Calculated properties

With PBE, we obtain for TaV$_2$B$_4$ (Immm) a net moment of 0.00 μB/atom.

With LDA, we obtain for HfSn$_3$O$_8$ (I$\bar{4}$2m) a mean electron mass of 0.23 m_e.

With PBE, we obtain for a two-dimensional structure of Hf$_2$ZrS$_3$Se$_3$ an ionization energy of 5.78 eV.

Calculations on caesium tin iodide (Cmcm) with r²SCAN+rVV10 yield a calculated band gap of 1.77 eV.

Calculations on Pb$_2$SSe (P3m1) with MACE-MPA-0 (machine-learned potential) yield a bulk modulus of 30 GPa.

With GW (G0W0@PBE), we obtain for cubic BaF2 (Fm-3m) a calculated smallest direct gap of 9.767 eV. Experiment gives it a smallest direct gap of 11.0 eV (fluorite, single crystal, Γ15-Γ1 interband transition, above exciton peak, reflection spectra).

Calculations on Os4B5 (P63/mmc) with r²SCAN yield a density of 15.22 g/cm³, an energy above competing phases of -6 meV/atom, a cohesive energy of 7.32 eV/atom and a states at Fermi level of 0.18 per eV per atom.

Calculations on rock-salt NbC (Fm-3m) with RPBE yield a density of states within about 0.4 eV of the Fermi level of 0.376 states/eV per atom, a Drude plasma energy (mean over directions) of 7.364 eV and a resistivity times mean free path, ρλ (mean over directions) of 7.259 10⁻¹⁶ Ω m².

Calculations on GaBP$_2$ (R3m) (+3% biaxial strain in the (0001) plane, other dimensions held) with PBE0@PBE yield a calculated band gap of 2.04 eV.

Calculations on zircon-type scandium(III) phosphate (I4$_1$/amd) with GW (G0W0@r²SCAN) yield a calculated band gap of 8.01 eV. Experimentally, it has an optical gap of 7.0 eV (single crystal, excitonic).

With r²SCAN, we obtain for RbKPt (F$\bar{4}$3m) a net moment of 0.00 μB/atom.

With r²SCAN+rVV10, we obtain for AuScF$_8$ (C2/m) a net moment of 0.00 μB/atom.

Calculations on Sb8Te9 (R-3m) (+2% uniaxial strain along [11-20]) with revPBE+D3(BJ) yield an energy relative to the unstrained cell of 1.859 meV/atom and a uniaxial stress, positive in tension of 0.965 GPa.

Calculations on Li$_2$CdCl$_4$ (Cmmm) with evGW0 from r²SCAN yield a least direct gap by evGW0 of 7.07 eV.

With r²SCAN+U+rVV10, we obtain for CrVO3(OH) (Pm) an energy above competing phases of 17 meV/atom.

Calculations on half-Heusler MgPtSb with r²SCAN yield a density of 9.09 g/cm³, an energy above competing phases of -101 meV/atom, a cohesive energy of 4.10 eV/atom and a states at Fermi level of 0.40 per eV per atom.

With r²SCAN, we obtain for Pa3Ir3Sb4 (I-43d) a density of 13.00 g/cm³, an energy above competing phases of -168 meV/atom and a cohesive energy of 5.97 eV/atom.

With PET-OMat-S (machine-learned potential), we obtain for wurtzite boron monophosphide a volume of 11.8 Å³/atom. Experiment gives BP (F-43m) a volume of 11.68 Å³/atom (diffraction).

Calculations on Br|Ge1Si1|CN at −0.37% strain with 24×10¹² electrons per cm² with r²SCAN yield a Stark shift of the gap of 70 meV, a gate voltage of 1.63 V and a capacitance-equivalent thickness of 1.42 nm.

With PBEsol, we obtain for silicon(IV) selenide (I$\bar{4}$2d) a lowest optical phonon at the zone centre (negative if imaginary) of 64.78 cm⁻¹.

Calculations on InBPSb (R3m) with PBEsol yield a hole mass (harmonic mean over directions) of 0.154 m_e, a shear modulus (Hill average) of 46.49 GPa, a Young's modulus (Hill average) of 116.1 GPa, an elastic constant C11 of 141.9 GPa and an elastic constant C12 of 40.95 GPa.

With PBEsol, we obtain for lanthanum oxytelluride (I4/mmm) (remark: doubtful) a hole mass (harmonic mean over directions) of 0.490 m_e.

With PBE, we obtain for shandite-type Ni$_3$Sn$_2$S$_2$ (R$\bar{3}$m) an energy of formation of -0.38 eV/atom.

Calculations on inverse spinel magnesium orthostannate (Imma) with G0W0 with the Bethe-Salpeter equation (from r²SCAN) yield a calculated optical gap by G0W0 and the Bethe-Salpeter equation of 5.08 eV, an energy of the lowest direct exciton by G0W0 and the Bethe-Salpeter equation of 5.08 eV and a calculated binding energy of the exciton that the optical gap counts of 0.41 eV.

With r²SCAN, we obtain for CsLiCdTe$_2$ (P4$_2$/mmc) a density of 4.87 g/cm³ and a cohesive energy of 2.65 eV/atom.

Calculations on SnTe (Pm-3m) with r²SCAN yield an energy of formation of 0.05 eV/atom. Experimentally, SnTe (Fm-3m) has a formation enthalpy of -60.67 kJ/mol (298 K, mass spectrometry of the vapour).

Calculations on Mg$_5$Ga$_3$Sn (Amm2) with r²SCAN, for the best-conducting or the mean polarisation yield an energy of the lowest plasmon for the best-conducting or the mean polarisation of 13.04 eV.

With r²SCAN0, we obtain for Rb$_2$LiScF$_6$ (Fm$\bar{3}$m) a volume of 14.2 Å³/atom.

Calculations on NaAlSi (P4/nmm) (-2% biaxial strain in the (001) plane) with PBEsol (remark: doubtful) yield a phonon-limited resistivity at 300 K of 126.3 μΩ cm. Experimentally, unstrained NaAlSi (tetragonal anti-PbFCl type, P4/nmm) has a resistivity of 1660 μΩ cm (in the basal plane, 300 K, electrical transport).

Calculations on antimony chloride oxide (Pnma) with r²SCAN yield a density of 3.84 g/cm³, an energy above competing phases of 28 meV/atom and a cohesive energy of 3.49 eV/atom. In experiments on SbOCl (P21/c), the density is 4.31 g/cm³ (directly measured density).

With r²SCAN, we obtain for KCuF4 (Cmcm) a largest atomic moment of 1.09 μB, a magnetisation of 0.00 T and a lead of parallel spins over the best other order of -290 meV per magnetic atom.

With r²SCAN+rVV10, we obtain for Sr2MnO2Cl2 (I4/mmm) a calculated band gap of 1.48 eV.